Simulation summary

At the DFT-r2SCAN level, Ca2PdSn (Amm2) shows a C_abs/V of a small sphere in water (400–700 nm) of 25 μm²/μm³ and a C_abs/V of a small sphere in water (700–1350 nm) of 6.2 μm²/μm³.

According to r²SCAN+U, CoReO4 (Cmmm) has a mean atoms-in-molecules (AIM) basin volume for Co of 8.7 Å^3, a mean atoms-in-molecules (AIM) basin volume for Re of 9.7 Å^3 and a mean atoms-in-molecules (AIM) basin volume for O of 11.6 Å^3.

According to r²SCAN+rVV10, LiInAlGeSb (R3m) has a calculated min. direct gap of 0.78 eV.

According to r²SCAN+rVV10, CuAl5Po8 (C2) has a formation energy relative to the convex hull of 24 meV/atom, a cohesive energy of the solid of 3.26 eV/atom, a density ρ of 6.73 g cm⁻³ and an energy of formation including the spin-orbit interaction of -0.115 eV/atom.

At the DFT-HSE06 level, trirutile MgSb2O6 shows a calculated min. direct gap of 3.30 eV, a calculated band-gap energy (incl. SOC) of 3.31 eV, a density ρ of 6.02 g cm⁻³ and an energy relative to the most stable decomposition products of -141 meV/atom. In experiments on it, the optical gap is 4.05 eV (the middle of three measurements from 3.86 to 4.3 eV, at an unstated temperature) and the density is 5.7 g/cm³ (bystromite).

At the r²SCAN+rVV10 shifted to the HSE06 gap level, K2PdTe2 (Immm) shows a calculated offset of the absorption onset above the band gap of 1.28 eV, a threshold energy for direct absorption of 10 per micrometer of 2.24 eV, an α at 589 nm (direct transitions only) of 0.73 per μm and a theoretical maximum power conversion efficiency of a 0.5 μm thick solar cell from direct absorption of 6.7 %.

According to r²SCAN+rVV10, Bi4GeSe7 (P-3m1) has a bulk-to-shear modulus ratio of 1.60, a P-wave velocity VP of 3.02 km s⁻¹, a transverse wave speed cT of 1.76 km s⁻¹, a Debye-averaged speed of sound of 1.96 km s⁻¹, a Debye temperature TD of 192 K and a lower limit of lattice thermal conductivity of 0.40 W m⁻¹ K⁻¹.

At the r²SCAN+rVV10 level, Nb(100) grown on BaZrO3(100), coincidence cell 2 shows a shortest distance across the interface of 2.12 angstrom and an interface dipole of 0.985 eV.